LaAsO₃ (space group P2₁/m), electrons
functional: r2SCAN with spin–orbit coupling
highest power factor over relaxation time (300 K): 8.5 ×10¹⁰ W/(m K² s)
highest power factor over relaxation time (600 K): 21 ×10¹⁰ W/(m K² s)
highest power factor over relaxation time (900 K): 31 ×10¹⁰ W/(m K² s)

bismuth titanate (Bi₄Ti₃O₁₂) (space group Cc)
functional: HSE06
electronic permittivity: 5.79
refractive index: 2.41
birefringence: 0.074
reflectance below the gap: 0.170
electronic polarisability: 35.9 Å³ per formula unit
measured: Bi4Ti3O12 (phase not stated): refractive index 2.6725 (at 589 nm)

CoGa2 (space group P4/mmm), -2% biaxial strain in the (110) plane
functional: r²SCAN
electron-phonon coupling constant λ: 0.363
electrons' mean free path at 300 K: 12.68 nm

Ba₂SrMoO₆ (space group I4/m), electrons
functional: r2SCAN with spin–orbit coupling
Seebeck coefficient at 300 K (doping 1e+18 per cm³): -567 μV/K
Seebeck coefficient at 300 K (doping 1e+19 per cm³): -370 μV/K
Seebeck coefficient at 300 K (doping 1e+20 per cm³): -186 μV/K
Seebeck coefficient at 300 K (doping 1e+21 per cm³): -67 μV/K

FeRhPt (space group Cmcm)
functional: r²SCAN
field gradient Vzz (Fe): 2.41 ×10²¹ V/m²
field gradient Vzz (Rh): -1.64 ×10²¹ V/m²

Si₃As₄ (space group P4̄3m), electrons
functional: r2SCAN with spin–orbit coupling
remark: The undoped crystal's own electrons and holes change the coefficient by 10 μV/K or more up to 10¹⁸ per cm³ at 600 K and up to 10¹⁹ at 900 K, and the second set's often at heavier doping and lower temperature too. Those values hang on the gap, and on giving electrons and holes the same relaxation time. r2SCAN usually makes a gap too narrow. HSE06 gives these bands a gap of 0.92 eV
highest power factor over relaxation time (with a coefficient of at least 100 microvolt per K, 900 K): 39 ×10¹⁰ W/(m K² s)

langasite-type Ba₃Fe₃TaSi₂O₁₄, 300 K
functional: r2SCAN+U
lattice thermal conductivity (a): 1.6 W/(m K)
lattice thermal conductivity (b): 1.6 W/(m K)
lattice thermal conductivity (c): 2.7 W/(m K)

strontium selenate (SrSeO₄) (space group I4₁/a), (0 0 1) facet, 9.1 Å thin film
functional: GW (G0W0@r2SCAN)
calculated smallest direct gap: 7.672 eV

ScSiSe3 (space group R-3)
functional: r2SCAN+rVV10 and r2SCAN
electron Frohlich coupling: 1.03
electron polaron binding: 36 meV
electron polaron mass: 1.3 m_e
hole Frohlich coupling: 1.48
hole polaron binding: 53 meV
hole polaron mass: 2.7 m_e

ZrTiMn₃Ni (space group R3)
functional: r²SCAN
density: 6.70 g/cm³
cohesive energy: 4.31 eV/atom
states at Fermi level: 0.799 per eV per atom

BaCu6Ge2S8 (space group Pbcm), N on S's site, site 4d at 0.42 0.77 0.25, in the growth that favours it most
functional: r2SCAN with HSE06 band edges
remark: further charges may be stable
formation energy with Fermi level in mid gap: 2.06 eV

Ac₂SeCl₂ (space group R3̄m)
functional: HSE06
calculated band gap with spin-orbit coupling: 0.00 eV

Ba₃Si₄ (space group Immm)
functional: r²SCAN
formation energy: -0.49 eV/atom
measured: Ba3Si4 (P42/mnm): formation enthalpy -355 kJ/mol (by Knudsen effusion)

8H-silicon carbide (space group P6₃mc), (112̄0) biaxial strain, ε = -1.6%
functional: WC
mean electron effective mass: 0.37 m_e
measured: unstrained SiC (α, wurtzite, P63mc): electron mass 0.6 m_e

Ca₂PtZn₆ (space group P3̄m1)
functional: r²SCAN
quadrupole coupling size (Zn): 10.2 MHz
highest NQR line (Zn): 2.82 MHz

MoP on GaAs(001)
functional: r2SCAN with HSE06 band edges
remark: this method failed its lab check
electron barrier: 1.01 eV
hole barrier: 0.21 eV

FeNi₁₂Si₃ (space group P4/mmm)
functional: r²SCAN
mean Bader charge (Fe): 0.55 e
mean Bader charge (Ni): -0.15 e
mean Bader charge (Si): 0.43 e

PbHg₂MgTe₃S (space group P1)
functional: HSE06
calculated band gap: 1.50 eV

Ca₂Ti₂SnO₈ (space group C2/m), uniaxial strain ε = +1.5% along [001]
functional: r2SCAN+D3(BJ)-ATM
hole mass (harmonic mean over directions): 2.563 m_e
energy relative to the unstrained cell: 1.768 meV/atom
uniaxial stress, positive in tension: 2.977 GPa

stannite Cu₂HgGeS₄, electrons
functional: r2SCAN with spin–orbit coupling
remark: The undoped crystal's own electrons and holes change the coefficient by 10 μV/K or more up to 10¹⁸ per cm³ at 600 K and up to 10¹⁹ at 900 K, and the second set's often at heavier doping and lower temperature too. Those values hang on the gap, and on giving electrons and holes the same relaxation time. r2SCAN usually makes a gap too narrow. HSE06 gives these bands a gap of 1.09 eV
highest power factor over relaxation time (with a coefficient of at least 100 microvolt per K, 300 K): 1.1 ×10¹⁰ W/(m K² s)
highest power factor over relaxation time (with a coefficient of at least 100 microvolt per K, 600 K): 3.2 ×10¹⁰ W/(m K² s)

Na2BiInS4 (space group P2/m)
functional: r²SCAN
mean Bader basin volume (Na): 9.5 Å³
mean Bader basin volume (Bi): 21.2 Å³
mean Bader basin volume (In): 15.6 Å³
mean Bader basin volume (S): 31.1 Å³

moganite (silicon dioxide), 600 K
functional: r²SCAN
median free path (heat carriers): 2.5 nm
median speed (heat carriers): 3.3 km/s
median lifetime (heat carriers): 0.85 ps

cubic SrVO₃(1 0 0) surface (space group Pm3̄m), terminated by SrO over VO₂ and, on the other side, terminated by VO₂ over SrO
functional: r²SCAN
mean surface energy: 1.26 J/m²
mean tensile surface stress averaged over directions: 2.9 N/m

film of rhombohedral ZnTiO₃(101̄4) on rhombohedral MgTiO₃(101̄4), coincidence cell 2
functional: r2SCAN+rVV10 with HSE06 band edges
valence offset (film less substrate): 0.417 eV
conduction offset (film less substrate): -0.0884 eV

Mg₂Cd₂TeSe₃ (space group C2)
functional: r2SCAN+rVV10
field gradient Vzz (Mg): 0.46 ×10²¹ V/m²
field gradient's asymmetry (Mg): 0.20
quadrupole coupling size (Mg): 2.20 MHz
highest NQR line (Mg): 0.656 MHz
field gradient Vzz (Cd): -0.72 ×10²¹ V/m²
field gradient's asymmetry (Cd): 0.90

Ca₂Pt₂Ga (space group Immm), lattice parameters set to Ca₂Pt₂Sn values
functional: HSE06
lowest optical phonon at the zone centre (negative if imaginary): 71.55 cm⁻¹

Sr₃Y₂PuN₆ (space group C2/m)
functional: r2SCAN shifted to the HSE06 gap
refractive index at 589 nm (at 8° from c): 2.54
refractive index at 589 nm (along b): 2.90
refractive index at 589 nm (nearly perpendicular to the bc plane): 2.92

KUH₂Cl₈ (space group P1̄)
functional: r2SCAN+rVV10
nearest neighbours (H–Cl): 1.30 Å
nearest neighbours (U–Cl): 2.49 Å
nearest neighbours (K–Cl): 3.14 Å

Zr₈Ti (space group I4/mmm)
functional: r²SCAN
interband ε2 (3 eV): 16
interband ε2 (5 eV): 7.5

CsTbS₂(0001) surface (space group R3̄m), terminated by half a plane of Cs over S, from the bulk band edges
functional: r2SCAN+rVV10
remark: 4f levels left out
surface electron affinity: -0.42 eV

In₂Al₃P₄Sb (space group R3m), (112̄0) biaxial strain, ε = +1%
functional: r²SCAN
lowest optical phonon at the zone centre (negative if imaginary): 44.00 cm⁻¹

C₁₈H₁₆N₂S₂ (space group P1̄)
functional: r2SCAN+rVV10
volume: 9.4 Å³/atom